Computed values

When Pb6Se5 (space group C2/m) is calculated with DFT-HSE06, the calculated Eg is 0.00 eV.
When Zr in place of Pt at the interface of PtSi(110) on Si0.5Ge0.5(111) (1.25×10¹⁴ per cm²) is calculated with DFT-HSE06 (remark: another sort of site lies lower; an idealized interface; the same calculation in r2SCAN failed its lab check), the relative energy (substituting for Si in atomic layer 3 of PtSi, vs. main interface site) is -0.79 eV, the total energy with the impurity replacing Pt in the fourth atomic layer of PtSi minus that with it at the main interface site is 0.00 eV and the E_rel (Pt site, PtSi interior, main interface site = 0) is 0.76 eV.
When hexagonal Sc4ZnC2Bi (space group #187) is calculated with DFT-r2SCAN, the second-order elastic constant C11 is 186 GPa, the second-order elastic constant C12 is 62.7 GPa, the second-order elastic constant C13 is 51.2 GPa, the second-order elastic constant C33 is 125 GPa and the second-order elastic constant C44 is 40.7 GPa.
When cubic ZrNi4Ru (space group #216) is calculated with DFT-r2SCAN, the interband ε2 at 3 eV is 18 and the interband ε2 at 5 eV is 9.0.
When monoclinic NaGa(SeO4)2 (space group #12) is calculated with DFT-r2SCAN, the electric field gradient (EFG) Vzz at sodium nuclei is -0.94 ×10²¹ V/m², the (Vxx − Vyy)/Vzz at the Na site is 0.67, the magnitude of CQ(Na) is 2.36 MHz, the highest Na NQR frequency is 1.26 MHz, the electric field gradient (EFG) Vzz at gallium nuclei is -2.65 ×10²¹ V/m² and the (Vxx − Vyy)/Vzz at the Ga site is 0.50.
When La2YAlN (space group P4/mmm) is calculated with DFT (LDA), the density of electronic states g(E) within roughly 0.4 eV on either side of the Fermi level is 0.557 states/eV per atom, the isotropic shear modulus μ (Hill approximation) is 50.09 GPa, the modulus of elasticity (Hill average) is 124.7 GPa, the maximum zone-centre vibrational frequency of the computational cell is 383.7 1/cm, the ν_VRH is 0.245 and the longitudinal acoustic velocity (polycrystalline average) is 5.074 km/s.
When the orthorhombic CaPtGe2 (001) surface (space group #63) (Ge-terminated, with CaPt2 beneath) is calculated with DFT-r2SCAN, the vacuum work function is 4.19 eV.
We ran r²SCAN+rVV10 on triclinic Sr3Sn2Se5 (space group #2) and found that its crystallographic density Dx is 5.01 g/cm3, its formation energy ΔEcp relative to the most competing phases is 35 meV atom⁻¹ and its cohesive energy per atom is 4.22 eV/atom.
We ran DFT-r2SCAN on rhombohedral Sc3Fe8Al (space group #160) and found that its total magnetic moment per atom is 0.00 μB per atom.
We ran r²SCAN with HSE06 band edges on As on S's site in RuPS (space group P21/c) (in the growth that favours it most) and found that its formation energy at the VBM for charge state +1 is 0.49 eV and its formation energy at the VBM for charge state -1 is 1.40 eV.
We ran DFT (LDA) on NaMg2Si4As7 (space group P21) and found that its ΔHf is -0.21 eV/atom.
When monoclinic Ag2ZnIn2 (space group #15) is calculated with DFT-r2SCAN, the interband ε2 at 3 eV is 7.0 and the interband ε2 at 5 eV is 1.9.
We ran r²SCAN + SOC on tetragonal Fe5B3 (space group #140) and found that its net spin magnetization is 1.86 T.
We ran DFT-r2SCAN on orthorhombic Mn5SiC (space group #63) and found that its total magnetic moment per atom is 0.76 μB per atom. When Mn5SiC (Cmc21) is measured, the net moment is 0.3 μB/atom (at 3 K, by magnetisation measurements, on a powder).
We ran r²SCAN+rVV10 on monoclinic C18H18O (space group #4) and found that its per-atom electron population of the occupied C(2p) states is 2.9, its occupied C 2p band center relative to the valence band maximum is -4.70 eV, its per-atom electron population of the occupied H(1s) states is 0.7, its occupied H 1s band center relative to the valence band maximum is -5.47 eV, its per-atom electron population of the occupied O(2p) states is 4.6 and its occupied O 2p band center relative to the valence band maximum is -3.60 eV.
When NaB(OH)4 (space group P21/c) is calculated with r²SCAN+rVV10, the electric field gradient (EFG) Vzz at sodium nuclei is -0.64 ×10²¹ V/m², the (Vxx − Vyy)/Vzz at the Na site is 0.78, the magnitude of CQ(Na) is 1.60 MHz, the highest Na NQR frequency is 0.879 MHz, the electric field gradient (EFG) Vzz at boron nuclei is -0.198 ×10²¹ V/m² and the (Vxx − Vyy)/Vzz at the B site is 0.85.